formula & space group & system & functional & remark & formation energy per atom [eV per atom] & experimental value \\
\hline
Sr$_{7}$CdGa$_{16}$Te$_{16}$Se$_{16}$ & No. 3 & - & HSEsol & - & -1.0 & - \\
η-trimanganese dinitride & - & - & DFT (r2SCAN) & - & -0.6 & formation enthalpy -194 kJ/mol (for the composition Mn₃N₁.₉₅, by oxide melt solution calorimetry) \\
U2Cu4As5 & I4/mmm & - & PET-OMat-S (machine-learned potential) & - & -0.4 & - \\
Ba$_{2}$AgScO$_{4}$ & No. 123 & - & DFT (r2SCAN) & - & -2.7 & - \\
Ba$_{2}$CaCeGd$_{2}$Cu$_{2}$Ti$_{2}$O$_{14}$ & No. 99 & - & r²SCAN+U & - & -3.1 & - \\
LaMn$_{4}$Am$_{3}$O$_{12}$ & No. 6 & - & r²SCAN+U & - & -2.8 & - \\
Y$_{3}$Cu$_{4}$Si$_{4}$ & No. 71 & - & DFT (r2SCAN) & - & -0.7 & - \\
alpha-trilithium nitride & - & - & DFT (r2SCAN) & - & -0.4 & formation enthalpy -164.56 kJ/mol (298 K) \\
Cu2CoSiS4 & I-42m & - & DFT-PBEsol & not the ground state & -0.4 & - \\
La3Cu3BiSb3 & R3c & - & hybrid DFT (HSE06) & - & -1.0 & - \\
In$_{2}$B$_{5}$Sb$_{7}$ & No. 160 & - & DFT (r2SCAN) & - & 0.3 & - \\
BaSbAs$_{2}$ & No. 12 & - & optB86b-vdW & - & -0.7 & - \\
tellurium(IV) oxide & No. 43 & - & hybrid DFT (HSE06) & - & -0.9 & TeO2 (P43212): formation enthalpy -322.7 kJ/mol (298.15 K) \\
Ti$_{2}$Cu$_{5}$Ni$_{5}$ & No. 47 & m/n superlattice, m = 1, n = 1 & DFT-PBEsol & - & -0.2 & - \\
RbK3Na2As2 & P3m1 & - & DFT-PBEsol & - & -0.4 & - \\
SSeTe2Ti2 & No. 156 & - & rVV10 & - & -1.0 & - \\
Ag$_{3}$P$_{11}$ & No. 8 & - & hybrid DFT (HSE06) & - & -0.1 & - \\
Cs$_{2}$CuAl$_{4}$Si$_{2}$ & No. 139 & - & r²SCAN+rVV10 & - & -0.1 & - \\
AgCo(SeO4)2 & C2/m & - & r²SCAN+U & - & -0.8 & - \\
HfRhBi & No. 216 & - & DFT-PBEsol & - & -0.7 & - \\
Cr2FeIr8 & C2/m & - & DFT (r2SCAN) & - & -0.2 & - \\
C12N & R-3 & - & r²SCAN+rVV10 & - & 0.1 & - \\
Ni$_{3}$IrO$_{5}$ & No. 15 & - & r²SCAN+U & - & -1.0 & - \\
Tb$_{8}$Rh$_{5}$C$_{12}$ & No. 12 & - & DFT (r2SCAN) & - & -0.5 & - \\
Cu5V2O8 & P-1 & - & r²SCAN+U & - & -1.4 & - \\
HfZr$_{2}$Se$_{3}$TeS$_{2}$ & No. 8 & - & SevenNet-l3i5 (machine-learned potential) & doubtful: it includes the strain energy of another functional's geometry & -1.3 & - \\
La$_{2}$Pd$_{4}$Ga$_{3}$Al & No. 115 & - & DFT (r2SCAN) & - & -0.9 & - \\
AgAuRu$_{2}$Se$_{5}$ & No. 29 & spin-restricted & r²SCAN+rVV10 & - & -0.3 & - \\
PuGaSn & No. 191 & m/n superlattice, m = 1, n = 1 & PET-OMat-S (machine-learned potential) & - & -0.3 & - \\
MgHgZn$_{2}$Se$_{2}$S$_{2}$ & No. 8 & - & hybrid DFT (HSE06) & - & -0.9 & - \\
Zr$_{4}$Ta$_{2}$C$_{5}$ & No. 12 & - & DFT (r2SCAN) & - & -0.9 & - \\
Zr$_{6}$AlAs$_{2}$ & No. 189 & - & DFT (LDA) & doubtful: it includes the strain energy of another functional's geometry & -0.8 & - \\